Computed values

stannite Ag2CoSnS4 ((100) in-plane biaxial strain of +0.8%) was studied in r2SCAN+rVV10, where its maximum local spin moment equals 2.436 Bohr magnetons.

Within PBEsol, MgMnO3 ilmenite (remark: not the ground state) is found to have a maximum local spin moment of 2.542 Bohr magnetons. When it is measured, the ordered moment is 2.527 μB (for Mn, 3 K, powder neutron diffraction).

Within LDA+U, LiFeF4 in Cmmm (-0.8% uniaxial strain along [100]) is found to have a maximum local spin moment of 4.224 Bohr magnetons.

Within r2SCAN, NaPuCO5 in No. 194 (+3.6% biaxial strain in (11-20), no Poisson relaxation) is found to have a maximum local spin moment of 2.419 Bohr magnetons, an energy relative to the unstrained structure of 9.964 meV atom⁻¹ and a mean in-plane normal stress in the tension-positive convention of 3.136 GPa.

TiAlO3 in No. 160 was studied in rSCAN, where its maximum local spin moment equals 0.915 Bohr magnetons and its optical transition energy (median) equals 4.218 eV.

NiTl2OsO6 in No. 225 was studied in r2SCAN (remark: not the ground state), where its maximum local spin moment equals 1.739 Bohr magnetons.

Within LDA, Ga_As[0] (site 1 of 4) in Ga6AlAs4Sb3 in No. 8 (42-atom host supercell) is found to have a maximum local spin moment of 0.000 Bohr magnetons.

AgCuAsO4 in No. 82 (shear strain of +3% between the [100] and [001] directions) was studied in HSE06, where its maximum local spin moment equals 0.788 Bohr magnetons, its energy relative to the unstrained structure equals 0.787 meV atom⁻¹ and its shearing stress equals 0.581 GPa.